DFT results

crystal	space group	system	functional	remark	result	measured
PaCrO5	C2, monoclinic	-	r2SCAN	-	separation of the two highest valence bands in the VBM spin channel 0.06 eV	-
La4SiBiN	Cmcm, orthorhombic	-	r2SCAN+rVV10	-	ΔEf -1.04 eV per atom	-
Fe5NiO8	C2/m, monoclinic	-	HSE06	-	maximum absolute local magnetic moment on Fe (atomic-sphere integration) 4.00 μ_B; maximum absolute local magnetic moment on Ni (atomic-sphere integration) 1.68 μ_B	-
InScCs2Br6	R-3, rhombohedral	-	r2SCAN+rVV10	-	VB1–VB2 splitting 1.43 eV	-
Pd2Ca6Si	P-62m, hexagonal	-	r2SCAN	-	reflectance trough wavelength 520 nm; minimum reflectance of the dip 42 %	-
MoSmO4Cl	C2/m, monoclinic	-	r2SCAN	-	lattice thermal conductivity along the a axis at 300 K from the Boltzmann transport equation with r2SCAN 1.77 W m⁻¹ K⁻¹; b-axis lattice thermal conductivity at 300 K from the Boltzmann transport equation with r2SCAN 1.75 W m⁻¹ K⁻¹; lattice thermal conductivity κL in the c direction at 300 K from the phonon BTE with the r2SCAN functional 1.94 W m⁻¹ K⁻¹; mean free path above which phonons carry half of the heat at 300 K (Boltzmann transport, r²SCAN) 14.1 nm; isotopically pure average lattice thermal conductivity at 300 K (r2SCAN, BTE) 1.87 W m⁻¹ K⁻¹; four-phonon scattering fraction for heat-carrying modes at 300 K from the Boltzmann transport equation with r2SCAN 25.4 %	-
Fe2MgO3	C2/m, monoclinic	at 1.5 GPa	r2SCAN	not the ground state	total magnetic moment per atom 0.00 μB per atom	-
α-PbO2-type manganese difluoride	-	-	r2SCAN+U	-	pressure coefficient of the band gap dE_g/dP -5.1 meV/GPa; theoretical bandgap volume deformation potential αV 0.40 eV; theoretical V(∂Eg^dir/∂V) -0.14 eV; logarithmic volume derivative of the magnetic moment 0.05; bulk modulus of elasticity 79.2 GPa	MnF2 (rutile, P42/mnm): bulk modulus = 85 GPa (298 K, pressure derivative fixed at 4.2, high-pressure X-ray diffraction)
CsIBr6	C2/m, monoclinic	-	HSE06	-	theoretical electronic band gap 1.89 eV	-
amorphous SiO2/largely crystalline HfO2 with an oxide layer of 50% Ga and 50% Y	-	-	r2SCAN	a learned potential made the glass	gate threshold voltage shift -0.249 V; thickness increase 2.283 Å; relative energy per cation (crystalline oxide = 0) 0.092 eV	-
8H-barium manganite	P63/mmc, hexagonal	-	r2SCAN+U	-	mean on-site force constant Φii of Ba 97 N/m; mean on-site force constant Φii of Mn 442 N/m; mean on-site force constant Φii of O 187 N/m	-
CuAgHf	P4/nmm, tetragonal	-	HSE06	-	lowest zone-centre optic mode frequency (negative when imaginary) 73.73 cm⁻¹	-
Ta3BC2(01-12)	P-3m1, trigonal	-	r2SCAN	-	workfunction 3.80 eV	-
Zr5Ga	Cmmm	-	r2SCAN	-	single-crystal elastic constant C44 38.6 GPa; single-crystal elastic constant C55 65.4 GPa; single-crystal elastic constant C66 40.2 GPa	-
Y4AsSe3	Cmmm	-	r2SCAN	-	Y-4d N(EF) per eV per Y atom 0.71; As-4s N(EF) per eV per As atom 0.005; As-4p N(EF) per eV per As atom 0.062; Se-4p N(EF) per eV per Se atom 0.073	-
CrCu3Cs2F12	R-3m, rhombohedral	-	r2SCAN+U	-	total magnetic moment per atom 0.06 μB per atom	-
NbAg3S4	Pmn21, orthorhombic	-	r2SCAN	-	formation energy relative to the convex hull 9 meV per atom; cohesive energy of the solid 3.91 eV per atom; density ρ 4.83 g/cm³	-
Al4Ac3Si6	P-3m1, trigonal	-	r2SCAN	-	ε″ (interband, 0.5 eV) 43; ε″ (interband, 0.75 eV) 31; ε″ (interband, 1 eV) 17; ε″ (interband, 1.25 eV) 15; ε″ (interband, 1.5 eV) 18; ε″ (interband, 2 eV) 13	-
a-Ge-Se-Si (39 at.% Se and 11 at.% Si, balance Ge)	-	-	r2SCAN+rVV10	a learned potential made the glass; this method failed its lab check; its conductivities tend to be low	AF thermal conductivity at 100 K 0.194 W m⁻¹ K⁻¹; AF thermal conductivity at 150 K 0.211 W m⁻¹ K⁻¹; AF thermal conductivity at 200 K 0.218 W m⁻¹ K⁻¹; AF thermal conductivity at 250 K 0.222 W m⁻¹ K⁻¹; AF thermal conductivity at 400 K 0.226 W m⁻¹ K⁻¹; AF thermal conductivity at 500 K 0.227 W m⁻¹ K⁻¹	-
orthorhombic Cu2CdGeS4(110)/hexagonal ZnO(10-10) interface	-	-	r2SCAN+rVV10	-	ideal work of separation (W_sep) 0.622 J/m²; minimum interfacial distance 2.08 Å; interface dipole -0.132 eV	-
V4Mo3Ru	P4/mmm	-	r2SCAN	-	mean V Bader volume 10.3 Å^3; mean Mo Bader volume 17.3 Å^3; mean Ru Bader volume 19.1 Å^3	-
delafossite CuInO2	R-3m	-	HSE06	-	volume 13.7 A^3/atom	volume = 13.60 Å³/atom (diffraction)
BaSnP2O8	P-3, trigonal	-	r2SCAN shifted to the HSE06 gap	-	refractive index extrapolated to infinite wavelength 1.67; high-frequency dielectric constant 2.79; real refractive index (589 nm) 1.69; long-wavelength Δn 0.029; Δn at 589 nm 0.032; Abbe's number 67	-
TiPt2SiS6	P2/m, monoclinic	-	r2SCAN+rVV10	-	total magnetic moment per atom 0.00 μB per atom	-
ZnCuPtMg3Y3	P-6, hexagonal	-	r2SCAN	-	single-crystal elastic constant C11 92.3 GPa; single-crystal elastic constant C12 42.7 GPa; single-crystal elastic constant C13 60.1 GPa; single-crystal elastic constant C33 91.8 GPa; single-crystal elastic constant C44 43.2 GPa	-
Ga3CuSr4	Pmm2, orthorhombic	-	r2SCAN	-	single-crystal elastic constant C11 66.6 GPa; single-crystal elastic constant C12 19.3 GPa; single-crystal elastic constant C13 21.4 GPa; single-crystal elastic constant C22 51.2 GPa; single-crystal elastic constant C23 25.1 GPa; single-crystal elastic constant C33 34.7 GPa	-
Sn3Rh4La2Ca	P-4m2, tetragonal	-	r2SCAN	-	theoretical electronic band gap 0.00 eV	-
Po2Se	P63mc, hexagonal	-	r2SCAN+rVV10	-	relaxation strain of the exfoliated layer -0.6 %; repeat distance per layer in the bulk 6.34 Å; shortest interatomic distance between layers 3.65 Å	-
ZrTaAg	P4/nmm	-	PET-OMat-S (machine-learned potential)	-	volume 19.5 A^3/atom	-
CuLaCaSe3	Pnma, orthorhombic	-	r2SCAN+rVV10	-	me* 1.00 m_e	-
ordered CdSb0.125As1.875	C2, monoclinic	no spin	r2SCAN+rVV10	-	ΔEf -0.12 eV per atom	-
MnLiSb3O10	P42nm, tetragonal	-	r2SCAN+U	-	volume 10.8 A^3/atom	-